First-principles data

Mg6NiO8 in Fm-3m, 300 K by r2SCAN+U → lattice thermal conductivity 20 W/m·K, kL (no isotope scattering) 21 W/m·K, phonon thermal conductivity for a grain size of 100 nm 12 W/m·K, lattice component of thermal diffusivity 6.6 mm²/s, volumetric heat capacity at constant volume 3.09 MJ/(m³ K), heat-capacity-weighted anharmonic phonon linewidth as a percentage of frequency 0.71
Ca2CuF2O2 in I4/mmm, 300 K by DFT-r2SCAN → lattice thermal conductivity 7.7 W/m·K, kL (no isotope scattering) 7.7 W/m·K, phonon thermal conductivity for a grain size of 100 nm 6.0 W/m·K, lattice component of thermal diffusivity 2.7 mm²/s, volumetric heat capacity at constant volume 2.84 MJ/(m³ K), heat-capacity-weighted anharmonic phonon linewidth as a percentage of frequency 2.9
GaS in R-3m, 600 K by r2SCAN+rVV10 → lattice thermal conductivity 10 W/m·K, kL (no isotope scattering) 10 W/m·K, phonon thermal conductivity for a grain size of 100 nm 6.5 W/m·K, lattice component of thermal diffusivity 5.5 mm²/s, volumetric heat capacity at constant volume 1.86 MJ/(m³ K), heat-capacity-weighted anharmonic phonon linewidth as a percentage of frequency 1.3
O3Sr2Zn in Pnma, 300 K by DFT-r2SCAN → κph ∥ a 3.9 W/m·K, κph ∥ b 5.4 W/m·K, c-axis lattice thermal conductivity 3.1 W/m·K
FeN in F-43m, 600 K by DFT-r2SCAN (remark: These force constants put the top of the spectrum at 581 cm⁻¹, where frozen waves give 616, so the fit is doubtful) → lattice thermal conductivity 54 W/m·K, kL (no isotope scattering) 55 W/m·K, phonon thermal conductivity for a grain size of 100 nm 23 W/m·K, lattice component of thermal diffusivity 16 mm²/s, volumetric heat capacity at constant volume 3.50 MJ/(m³ K), heat-capacity-weighted anharmonic phonon linewidth as a percentage of frequency 0.85
epsilon-Fe2O3, 600 K by r2SCAN+U → lattice thermal conductivity 2.3 W/m·K, kL (no isotope scattering) 2.3 W/m·K, phonon thermal conductivity for a grain size of 100 nm 2.1 W/m·K, lattice component of thermal diffusivity 0.64 mm²/s, volumetric heat capacity at constant volume 3.60 MJ/(m³ K), heat-capacity-weighted anharmonic phonon linewidth as a percentage of frequency 5.8
BrCl3K2Pd in Amm2, 300 K by r2SCAN+rVV10 → lattice thermal conductivity 0.77 W/m·K, kL (no isotope scattering) 0.78 W/m·K, phonon thermal conductivity for a grain size of 100 nm 0.65 W/m·K, lattice component of thermal diffusivity 0.57 mm²/s, volumetric heat capacity at constant volume 1.36 MJ/(m³ K), heat-capacity-weighted anharmonic phonon linewidth as a percentage of frequency 5.8
AgF6Ge in P-1, 300 K by DFT-r2SCAN → κph ∥ a 3.3 W/m·K, κph ∥ b 2.7 W/m·K, c-axis lattice thermal conductivity 4.1 W/m·K
Cr4SnSe8 in R-3m, at 300 K by DFT-r2SCAN (remark: metallic, and in good metals electrons carry most of the heat; the lattice part leaves out scattering by electrons, so may be too high) → κph ∥ a 2.9 W/m·K, κph ∥ b 2.9 W/m·K, c-axis lattice thermal conductivity 0.92 W/m·K
Lu6RuO12 in R-3, at 300 K by DFT-r2SCAN (remark: metallic, and in good metals electrons carry most of the heat; the lattice part leaves out scattering by electrons, so may be too high) → lattice thermal conductivity 3.0 W/m·K, kL (no isotope scattering) 3.0 W/m·K, phonon thermal conductivity for a grain size of 100 nm 2.1 W/m·K, lattice component of thermal diffusivity 1.2 mm²/s, volumetric heat capacity at constant volume 2.64 MJ/(m³ K), heat-capacity-weighted anharmonic phonon linewidth as a percentage of frequency 2.6
AlCr3S8Zn2 in R-3m, 600 K by DFT-r2SCAN → κph ∥ a 8.8 W/m·K, κph ∥ b 8.8 W/m·K, c-axis lattice thermal conductivity 7.9 W/m·K
BiCa2MgN in P4/mmm, 300 K by DFT-r2SCAN (remark: metallic, and in good metals electrons carry most of the heat; the lattice part leaves out scattering by electrons, so may be too high) → lattice thermal conductivity 5.1 W/m·K, kL (no isotope scattering) 5.1 W/m·K, phonon thermal conductivity for a grain size of 100 nm 3.6 W/m·K, lattice component of thermal diffusivity 2.9 mm²/s, volumetric heat capacity at constant volume 1.76 MJ/(m³ K), heat-capacity-weighted anharmonic phonon linewidth as a percentage of frequency 2.2
Ba3BrTl in P2_1/m, 300 K by r2SCAN+rVV10 (remark: metallic, and in good metals electrons carry most of the heat; the lattice part leaves out scattering by electrons, so may be too high) → κph ∥ a 0.49 W/m·K, κph ∥ b 0.60 W/m·K, c-axis lattice thermal conductivity 0.45 W/m·K
MgSn2O3 in Pnma, at 300 K by DFT-r2SCAN → κph ∥ a 2.8 W/m·K, κph ∥ b 6.3 W/m·K, c-axis lattice thermal conductivity 2.9 W/m·K
CdZnTe2 in P-4m2, at 300 K by r2SCAN+rVV10 → κph ∥ a 5.9 W/m·K, κph ∥ b 5.9 W/m·K, c-axis lattice thermal conductivity 5.1 W/m·K; vs experimental value: Cd0.5Zn0.5Te (alloy, F-43m): thermal conductivity = 2.473 W/(m K) (295 K, photopyroelectric diffusivity and effusivity)
GeO6TeZn in P312, 600 K by DFT-r2SCAN → lattice thermal conductivity 3.7 W/m·K, kL (no isotope scattering) 3.7 W/m·K, phonon thermal conductivity for a grain size of 100 nm 3.1 W/m·K, lattice component of thermal diffusivity 1.1 mm²/s, volumetric heat capacity at constant volume 3.49 MJ/(m³ K), heat-capacity-weighted anharmonic phonon linewidth as a percentage of frequency 3.7